compound & space group & system & functional & remark & result & experiment \\
\hline
ZnF2 & Pbcn & temperature: 300, grain: 20 & Boltzmann equation in PET-MAD, on a structure that the potential relaxed and DFT didn't & - & MLIP-BTE ⟨κ$_{lat}$⟩ at room temperature 5.12 W m⁻¹ K⁻¹; largest principal value of the lattice thermal conductivity tensor at room temperature (machine learning interatomic potential, phonon BTE) 5.68 W m⁻¹ K⁻¹; Boltzmann-transport lattice thermal conductivity κ$_l$ along the poorest-conducting direction at room temperature from a machine-learned force field 4.71 W m⁻¹ K⁻¹; max-to-min anisotropy ratio of the phonon thermal conductivity at room temperature from BTE calculations with a machine-learned force field 1.21; average isotopically pure lattice thermal conductivity at room temperature (BTE, machine-learning potential) 5.16 W m⁻¹ K⁻¹; average phonon linewidth-to-frequency ratio at room temperature from the Boltzmann transport equation with a machine-learned interatomic potential 3.32 % & - \\
Ta$_2$Co & I4/mcm, No. 140 & -1% biaxial strain in the (110) plane & PET-OMAD-S (machine-learned potential) & - & lowest q = 0 optical phonon frequency ν$_{opt}$ (minus sign if imaginary) 95.21 cm-1 & - \\
BaCl$_2$F$_8$ & I-4, No. 82 & - & r2SCAN meta-GGA & - & net spin moment 0.00 μ_B/atom & - \\
orthorhombic magnesium silicon nitride & Pna2$_1$, No. 33 & - & TASK & - & theoretical E$_g$ (direct) 6.351 eV & MgSiN2 (Pna21): smallest direct gap 6.35 eV (film, optical transmittance) \\
Zr$_5$Rh & Cmmm, No. 65 & - & r2SCAN meta-GGA & metallic, and in good metals electrons carry most of the heat & ratio of bulk modulus to shear modulus 2.76; longitudinal sound velocity 4.60 km s⁻¹; sound velocity v$_T$ (shear mode) 2.27 km s⁻¹; Debye-averaged speed of sound 2.55 km s⁻¹; Debye temperature 274 K; lower limit of lattice thermal conductivity 0.66 W m⁻¹ K⁻¹ & - \\
A15 trimolybdenum silicide & - & In at the Si position (In$_{\mathrm{Si}}$), 1 in 8 & HSE06 hybrid DFT & doubtful: it includes the strain energy of another functional's geometry & energy of substitution 2.23 eV & - \\
Ba2GaVO6 & Fm-3m & - & r2SCAN meta-GGA & - & theoretical E$_{gap}$ 1.80 eV & - \\
SrLaMnNbO$_6$ & Pc, No. 7 & - & r²SCAN+U & - & electron occupation of the 4d subshell per niobium atom 2.5; VBM-referenced center of mass of the occupied Nb 4d partial DOS -4.86 eV; electron occupation of the 2p subshell per oxygen atom 5.0; VBM-referenced center of mass of the occupied O 2p partial DOS -3.38 eV & - \\
K$_3$AuO (110) with a VP (10-10) overlayer & - & - & r²SCAN+rVV10 with HSE06 band edges & this method failed a lab check: a barrier's change between two metals on one substrate & n-type barrier height 0.882 eV; p-type barrier height 0.525 eV & - \\
MnFe & Pmmn, No. 59 & - & r2SCAN meta-GGA & - & NN Fe–Fe separation 2.50 Å; NN Mn–Mn separation 2.50 Å & - \\
tantala & Pmmn, No. 59 & -1% biaxial strain in the (001) plane & r2SCAN meta-GGA & - & longest center-to-vertex distance in the O coordination polyhedron 2.181 Å; strain perpendicular to the (001) plane 0.652 % & - \\
amorphous Al75Zr20Ti5 oxide & - & - & r²SCAN+rVV10 & a learned potential made the glass & mass per unit volume 3.78 g cm⁻³ & - \\
HfMoSi & Pnma, No. 62 & - & r2SCAN meta-GGA & - & K$_0$ 197 GPa & - \\
LaIr$_5$P$_2$ & Immm, No. 71 & - & r2SCAN meta-GGA & - & unscreened Drude plasma frequency ħω_p 3.63 eV; unscreened plasma energy (minimum over polarisation directions) 2.68 eV; first (lowest) plasmon energy 16.01 eV; solar absorptivity of the opaque material 46 %; daylight transmittance of a 10 nm film 19 %; hyperbolic window width 0.00 eV & - \\
C$_5$H$_8$BrIN$_2$OS & P-1, No. 2 & - & r²SCAN+rVV10 & - & average QTAIM charge of Br -0.52 e & - \\
Y$_2$FeNi$_2$ & Immm, No. 71 & - & r2SCAN meta-GGA & - & elastic constant C$_{44}$ 23.9 GPa; elastic constant C$_{55}$ 20.1 GPa; elastic constant C$_{66}$ 61.2 GPa & - \\
Ge$_{0.375}$Si$_{0.625}$/Sn$_{0.125}$Si$_{0.875}$ interface on a (001) Si substrate & - & - & HSE06 + SOC & - & CBO (Sn0.125Si0.875 relative to Ge0.375Si0.625) -0.158 eV; VBO (Ge0.375Si0.625 relative to Sn0.125Si0.875) -0.0983 eV; theoretical band gap E$_g$ of Ge0.375Si0.625 0.856 eV; theoretical band gap E$_g$ of Sn0.125Si0.875 0.600 eV & - \\
melt-quenched amorphous Si$_{22.8}$Al$_{4.8}$Ti$_{4.2}$B$_{2.8}$O$_{65.4}$ & - & - & r²SCAN+rVV10 & a learned potential made the glass & dielectric constant (electronic part) 2.45; static relative permittivity 5.27 & - \\
BaHBr (001) with a MoP (10-10) overlayer & - & - & r²SCAN+rVV10 with HSE06 band edges & this method failed a lab check: a barrier's change between two metals on one substrate & n-type barrier height 2.82 eV; p-type barrier height 1.26 eV & - \\
Ca$_4$PdPt$_3$ & P4/mmm, No. 123 & - & r2SCAN meta-GGA & - & L* 87; color coordinate a* 1; yellowness (b*) 10; metric chroma C*$_{ab}$ 10 & - \\
Rb2KRuF6 & C2/m & - & r2SCAN meta-GGA & - & electron effective mass m* 20.00 m0 & - \\
Ni$_2$AgAl$_3$ & P4/mmm, No. 123 & - & mBEEF & - & theoretical E$_{gap}$ 0.00 eV & - \\
C$_8$H$_7$BrClNO & P2$_1$/c, No. 14 & - & r²SCAN+rVV10 shifted to the HSE06 gap & - & absorption threshold for vertical transitions at α = 1 μm⁻¹ 4.49 eV; theoretical optical absorption onset relative to E$_g$ 0.09 eV; absorption threshold for vertical transitions at α = 10 μm⁻¹ 4.56 eV; direct optical absorption coefficient α at λ = 589 nm 0.00 per μm; ideal solar conversion efficiency of a 0.5 micron thick PV cell without phonon-assisted absorption 0.0 % & - \\
Li$_8$NpO$_6$ & R-3, No. 148 & - & HSE06 hybrid DFT & - & theoretical E$_{gap}$ 3.73 eV & - \\
Cu$_3$Au (111)/CoSn (0001) & - & - & r²SCAN+rVV10 & - & ideal work of separation 3.41 J/m2; shortest distance across the interface 2.58 Å; contact potential difference V$_{CPD}$ 0.280 eV & - \\
C4H13Cl2N5O2 & C2/c & - & r²SCAN+rVV10 & - & average volume of carbon atoms by Bader partitioning 7.3 Å^3; average volume of hydrogen atoms by Bader partitioning 2.8 Å^3; average volume of oxygen atoms by Bader partitioning 18.9 Å^3; average volume of nitrogen atoms by Bader partitioning 15.4 Å^3; average volume of chlorine atoms by Bader partitioning 34.5 Å^3 & - \\
NaBa$_2$Al$_2$H$_{11}$ & I4/mmm, No. 139 & - & r2SCAN meta-GGA & - & nearest-neighbour bond length d(Al–H) 1.64 Å; nearest-neighbour bond length d(Ba–H) 2.69 Å; nearest-neighbour bond length d(Na–H) 2.81 Å & - \\
melt-quenched amorphous Si–Sc–Ta–Sr–O–N (20.9 at.% Si, 8.5 at.% Sc, 4.3 at.% Ta, 1.8 at.% Sr, 59.3 at.% O and 5.2 at.% N) & - & - & HSE06 hybrid DFT & a learned potential made the glass & theoretical bandgap with tail states 4.255 eV & - \\
FeGaIrO6 & P-31c & - & r²SCAN+U & - & average volume of iron atoms by Bader partitioning 7.9 Å^3; average volume of gallium atoms by Bader partitioning 6.8 Å^3; average volume of iridium atoms by Bader partitioning 10.5 Å^3; average volume of oxygen atoms by Bader partitioning 11.4 Å^3 & - \\
RbV5S8 & Cm & - & r2SCAN meta-GGA & - & effective electron mass along c* 1.1 m0; electron effective mass along a 2.9 m0; m$_e$* along b 8.8 m0 & - \\
Ba$_3$Si$_4$ & P4$_2$/mnm, No. 136 & holes in the valence band & HSE06 + SOC & - & thermopower at 900 K for a doping level of 1e+18 cm⁻³ -177 uV/K; thermopower at 900 K for a doping level of 1e+19 cm⁻³ -147 uV/K; thermopower at 900 K for a doping level of 1e+20 cm⁻³ 152 uV/K; thermopower at 900 K for a doping level of 1e+21 cm⁻³ 141 uV/K & - \\
Ir$_3$PdSn$_4$ & P2/m, No. 10 & - & r2SCAN meta-GGA & - & N(E$_F$) 0.40 per eV per atom & - \\